PET-OMAD-S+D3(BJ) (machine-learned potential) predicts that chalcopyrite cadmium tin diarsenide has an average volume per atom of 27 A^3/atom.
DFT-r2SCAN predicts that Ca7Sc16RhSe32 (space group C2/m) has an average volume per atom of 25 A^3/atom.
DFT-r2SCAN predicts that GaInSrBa (space group Amm2, no. 38) has an average volume per atom of 36 A^3/atom.
rev-vdW-DF2 gives HfZrTiSe6 (space group Cm) an average volume per atom of 24 A^3/atom.
DFT-r2SCAN gives BaCuTeF (space group P4/nmm) an average volume per atom of 23 A^3/atom.
DFT-r2SCAN predicts that CdPbK2O4 (space group P2/m, no. 10) has an average volume per atom of 15 A^3/atom.
DFT-r2SCAN predicts that ZnNa4AsP (space group R3m, no. 160) has an average volume per atom of 26 A^3/atom.
DFT-HSE06 gives NbOF (space group P-1, no. 2) an average volume per atom of 14 A^3/atom.
r²SCAN+rVV10 gives C10H12IN3O (space group P-1, no. 2) an average volume per atom of 10 A^3/atom.
DFT-r2SCAN predicts that Pd3Au12In (space group P4/mmm) has an average volume per atom of 17 A^3/atom.
r²SCANh predicts that tetragonal spinel cupric chromite has an average volume per atom of 10 A^3/atom. Experimentally, it has a volume of 10.10 Å³/atom (293 K, diffraction).
DFT-r2SCAN gives BaCaTaN3 (space group P21) an average volume per atom of 19 A^3/atom.
DFT-r2SCAN gives InAgLaCa (space group F-43m, no. 216) an average volume per atom of 28 A^3/atom.
PBE+D3 gives Cr2SiO4 (space group Fddd) (remark: D3 may have made this false) an average volume per atom of 11 A^3/atom. As measured, it has a volume of 10.89 Å³/atom (diffraction).
r²SCAN+rVV10 predicts that Pd2Mg2GeTe (space group P-4m2, no. 115) has an average volume per atom of 20 A^3/atom.
DFT-r2SCAN predicts that BiSrAsO6 (space group P312, no. 149) ((0001) biaxial strain, ε = -2.4%) has an average volume per atom of 14 A^3/atom.
vdW-DF3-opt2 predicts that Si3GeSn2 (space group P3m1) (-2.25% biaxial strain in the (0001) plane) has an average volume per atom of 25 A^3/atom.
DFT-r2SCAN gives In2Be3O4 (space group C222_1, no. 20) an average volume per atom of 11 A^3/atom.
r²SCAN+rVV10 predicts that SnGeS2 (space group Pm) has an average volume per atom of 23 A^3/atom.
DFT-HSE06 gives ZnAg4Sr (space group P-6m2, no. 187) ((0001) biaxial strain, ε = +3%) an average volume per atom of 23 A^3/atom.
r²SCAN+rVV10 predicts that Sr2Au3As (space group Imm2) has an average volume per atom of 25 A^3/atom.
PBEsol, at 300 K with vibrations, on the crystal relaxed again in that gives jadarite (LiNaHSiB3O8) an average volume per atom of 10 A^3/atom. Experiment gives it a volume of 9.90 Å³/atom (298 K, diffraction).
GFN1-xTB (tight binding) predicts that GeSi5 (space group P3m1) has an average volume per atom of 22 A^3/atom.
r²SCAN+rVV10 predicts that SnS2O8 (space group C2/m, no. 12) (at 1 GPa) has an average volume per atom of 12 A^3/atom.
DFT-r2SCAN gives PtRh3B2 (space group Pm, no. 6) an average volume per atom of 12 A^3/atom.
r²SCAN+U predicts that Cr2MgGe4O12 (space group C2, no. 5) has an average volume per atom of 12 A^3/atom.
DFT-r2SCAN gives HfTi2B6 (space group P6/mmm) an average volume per atom of 9 A^3/atom.
DFT-HSE06 predicts that Al2SSe2 (space group Cc, no. 9) has an average volume per atom of 24 A^3/atom.
r²SCAN+U predicts that Ti2MnCu2O8 (space group C2/m, no. 12) has an average volume per atom of 11 A^3/atom.
r²SCAN+rVV10 gives NaGaCl3 (space group P21/c) an average volume per atom of 26 A^3/atom.
DFT-r2SCAN predicts that AuPd2Ca8 (space group Cm, no. 8) has an average volume per atom of 31 A^3/atom.
DFT-r2SCAN gives NbSn6OF15 (space group Cc, no. 9) an average volume per atom of 18 A^3/atom.